Computed values

Ba6AuSe2I3 in C2/m, monoclinic
functional: r2SCAN+rVV10
EFG tensor eigenvalue Vzz for Se: 2.05 ×10²¹ V/m²
EFG asymmetry parameter η at the Se site: 0.03

Cu2FeAlO4 in P-3m1, trigonal, (10-10) biaxial strain, ε∥ = +3%, ε⊥ = 0
functional: r2SCAN
calculated bandgap energy: 0.39 eV

SrGe(AsO4)2 in C2/m, monoclinic
functional: r2SCAN
EFG tensor eigenvalue Vzz for Sr: -8.87 ×10²¹ V/m²
EFG asymmetry parameter η at the Sr site: 0.31
size of the Sr NMR quadrupolar coupling CQ: 65.4 MHz
highest Sr NQR frequency: 10.8 MHz
EFG tensor eigenvalue Vzz for Ge: -4.35 ×10²¹ V/m²
EFG asymmetry parameter η at the Ge site: 0.21

C22H22O4 in P-1, triclinic
functional: r2SCAN+rVV10
average QTAIM charge of C: 0.16 e
average QTAIM charge of H: 0.06 e
average QTAIM charge of O: -1.19 e

C16H18N2O in P-1, triclinic
functional: r2SCAN+rVV10
E above hull: 158 meV per atom
cohesive energy Ec: 4.90 eV per atom
density: 1.28 g/cc

YPaN2Se in I4mm, tetragonal
functional: r2SCAN+SOC
SOC-induced valence-band spin splitting: 0.00 meV
valence-band linear Rashba/Dresselhaus spin-splitting coefficient: 0.10 eV Å
magnitude of the conduction-band spin splitting: 18 meV
coefficient α of the linear-in-k spin splitting in the conduction band: 0.29 eV Å

Sr3Al2As4 in C2/c, monoclinic, P = 0.5 GPa
functional: PBEsol
remark: doubtful
static dielectric constant ε0: 17.3

YScAs in P4/nmm, tetragonal
functional: r2SCAN
calculated bandgap energy: 0.00 eV

CaLaCuTe3(001) surface in P2_1/m, monoclinic, t_film = 9.6 Å
functional: HSE06
calculated direct gap Eg,dir: 1.532 eV

V4Ir5Ga in P4/mmm, tetragonal, 193Ir Mössbauer effect
functional: r2SCAN
site-averaged isomer shift δIS (rel. to Ir metal): 0.96 mm/s

Ag3CuS2 in P1, triclinic
functional: r2SCAN
non-SOC r2SCAN band gap: 0.82 eV
lab value: Ag3CuS2 (I41/amd): optical gap 1.05 eV (at room temperature, by diffuse reflectance, on a powder)

Ca3O2(SO4) in Cmc21
functional: HSE06
calculated bandgap energy: 4.38 eV